Calculated properties

1. Magnéli phase V5O9: r2SCAN+U volume scaling exponent of the magnetic moment 0.09, bulk modulus B 193 GPa
2. Pd2BaSb2 (space group I4/mmm): r2SCAN+rVV10 average Bader volume per Ba atom 26.3 Å³, average Bader volume per Pd atom 21.7 Å³, average Bader volume per Sb atom 26.6 Å³
3. Ni3Ti (space group P21/m): PET-OMat-S (machine-learned potential) formation energy from the elements -0.43 eV atom⁻¹; vs measured: Ni3Ti (P63/mmc): formation enthalpy -175 kJ/mol, or -0.454 eV/atom (solution calorimetry in liquid Al)
4. C14H17NO5 (space group P21): r2SCAN+rVV10 average Bader charge of C 0.22 e, average Bader charge of H 0.06 e, average Bader charge of O -0.91 e, average Bader charge of N 0.43 e
5. Ni13As2 (space group P-1): r²SCAN V/N 11.0 A^3/atom
6. CsSCN (space group Pnma), substitutional Cl on the S site (Cl_S): r2SCAN+rVV10 with HSE06 band edges ZPL energy for electron capture by the +1 charge state 3.57 eV, classical barrier for nonradiative electron capture in the +1 charge state 0.04 eV
7. Ir3Ni (space group C2/m): r²SCAN plasma frequency 6.24 eV, RMS Fermi velocity 4.67 ×10⁵ m/s, λ × ρ0 6.65 ×10⁻¹⁶ Ω m², lowest Drude plasma frequency 4.06 eV, largest principal plasma frequency 7.38 eV, ρλ product along the best axis 4.98 ×10⁻¹⁶ Ω m²
8. YRuIrGa2 (space group I-4m2): r²SCAN optical absorption per unit volume of a small spherical particle in water between 400 and 700 nm 18 μm²/μm³, optical absorption per unit volume of a small spherical particle in water between 700 and 1350 nm 6.4 μm²/μm³
9. Ga3LaBaO7 (space group Cmm2): r²SCAN wavenumber of the highest-lying longitudinal polar phonon 824 1/cm
10. single-layer SnSe2 supported on Mo(100): r2SCAN+rVV10 (remark: the sheet didn't stay whole) unrelaxed work of separation W_sep 6.12 J m⁻², sheet-to-surface distance 1.55 Å, contact work function 3.90 eV, VL shift on addition of the two-dimensional layer 1.50 eV
11. In2F3 (space group P-1): r²SCAN B/G ratio 2.44, longitudinal speed of sound 3.12 km s⁻¹, vt 1.61 km s⁻¹, mean sound velocity vm 1.80 km s⁻¹, ΘD 203 K, minimum lattice thermal conductivity 0.51 W m⁻¹ K⁻¹
12. Ge0.96875Sn0.03125/Si0.90625Sn0.09375 on Si0.5Ge0.5(001): HSE06 with spin–orbit coupling electron barrier from the first layer into the second layer -0.436 eV, hole barrier from the first layer into the second layer 0.720 eV, calculated band gap of the first layer 0.555 eV, calculated band gap of the second layer 0.839 eV
13. Ag3Li4RbF12 (space group Im-3): r²SCAN electric field gradient Vzz at Rb 0.00 ×10²¹ V/m², electric field gradient Vzz at Li 0.05 ×10²¹ V/m², EFG asymmetry (Li) 0.00, Li NQCC (absolute value) 0.046 MHz, highest-frequency Li NQR line 0.023 MHz, electric field gradient Vzz at Ag -14.5 ×10²¹ V/m²
14. Hf3N4 (space group C2/m), Co on Hf's site, site 4i at 0.23 0 0.73: r2SCAN with HSE06 band edges (remark: further charges may be stable) ZPL energy for electron capture by the 0 charge state 1.02 eV, lattice relaxation energy for electron capture by the 0 charge state 0.42 eV, average phonon energy for electron capture in charge state 0 60 meV, lower bound on the electron–phonon coupling strength (Huang–Rhys S) for electron capture at defect charge 0 6.9, classical barrier for nonradiative electron capture in the 0 charge state 0.22 eV, free-to-bound emission peak (radiative electron capture, initial q = 0) 0.60 eV
15. amorphous Se-Ga-Sb (28 at.% Ga and 12 at.% Sb, balance Se): r2SCAN with HSE06's shift (remark: a learned potential made the glass; this method failed a lab check: Tauc gap, between like materials) calculated Tauc gap 1.699 eV
16. Ag9Mg2Sr (space group R-3m): r²SCAN plasma frequency 5.48 eV, RMS Fermi velocity 8.77 ×10⁵ m/s, λ × ρ0 15.1 ×10⁻¹⁶ Ω m², lowest Drude plasma frequency 4.90 eV, largest principal plasma frequency 6.48 eV, ρλ product along the best axis 11.4 ×10⁻¹⁶ Ω m²